DFT results

an estimate of Ce³⁺'s light (PBEsol ΔSCF and a learned potential's force constants) predicts that SrAlSiN3 [Cc] has an estimated Stokes shift of the Ce³⁺ emission of 0.43 eV and an est. emission FWHM per band (Ce³⁺ doublet, 300 K) of 261 meV.

an estimate of Ce³⁺'s light (r2SCAN+U ΔSCF and a learned potential's force constants) predicts that CaBaCs2H6 [Fm-3m, no. 225] has an estimated Stokes shift of the Ce³⁺ emission of 0.31 eV and an est. emission FWHM per band (Ce³⁺ doublet, 300 K) of 332 meV.

an estimate of Ce³⁺'s light (PBEsol ΔSCF and a learned potential's force constants) predicts that Na2Ba3Sr3Ca2B6N12 [R-3m] has an estimated Stokes shift of the Ce³⁺ emission of 0.33 eV and an est. emission FWHM per band (Ce³⁺ doublet, 300 K) of 244 meV.